Compound	Space group	Functional	Shear modulus G [GPa]	Young's modulus of elasticity [GPa]	Poisson's coefficient ν	Crystallographic density Dx [g/cm³]	Bulk modulus [GPa]	Universal anisotropic index	expt.
galena (PbS)	Fm-3m	r²SCAN+rVV10	33.1	84.2	0.27	7.58	60.8	1.9	shear modulus 31.9 GPa (295 K, Voigt-Reuss-Hill average of measured elastic constants), Young's modulus 83.3 GPa (galena), Poisson's ratio 0.27 (polycrystal, PECS sintered), density 7.6 g/cm³ (rock salt, 300 K), bulk modulus 59.3 GPa (galena, single crystal, 298 K, from single-crystal elastic constants)
ScTiGe4	Amm2	r2SCAN	70.6	171	0.21	6.17	96.3	0.38	-
MgHfNiRh	F-43m	r2SCAN	31.1	87.4	0.40	9.84	152	9.2	-
Sc2CrHfS6	R3	r2SCAN	36.3	94.9	0.31	4.14	82.4	0.07	-